First-principles data

Ag6Zn2Si (Imm2)
functional: r2SCAN, Reuss's bound at 300 K
Reuss bulk modulus at 300 K by r2SCAN: 90.9 GPa

chrysoberyl (BeAl2O4)
functional: r2SCAN, Reuss's bound at 300 K
Reuss bulk modulus at 300 K by r2SCAN: 226.4 GPa
experimental value: bulk modulus 240 GPa (single crystal, aggregate average of measured single-crystal elastic constants)

CaRu2C2 (calcium ruthenium carbide) (Fddd, orthorhombic)
functional: r2SCAN, Reuss's bound at 300 K
Reuss bulk modulus at 300 K by r2SCAN: 197.3 GPa

CaAuBi intermetallic (F-43m, cubic)
functional: r2SCAN, Reuss's bound at 300 K
Reuss bulk modulus at 300 K by r2SCAN: 53.9 GPa